Calculated properties

Crystal  Space group  Functional  Hydrostatic bulk modulus [GPa]  observed
K₂Ca(CO₃)₂  R3̄m  r2SCAN  48.0  bulk modulus = 46.9 GPa (single crystal, 295 K, single-crystal and powder synchrotron XRD in a diamond anvil cell)
barium lanthanum indium oxide (Ba₃LaInO₆)  R3̄c  r2SCAN  89.2  -
BiGaZrO5  C2/c  r2SCAN  107  -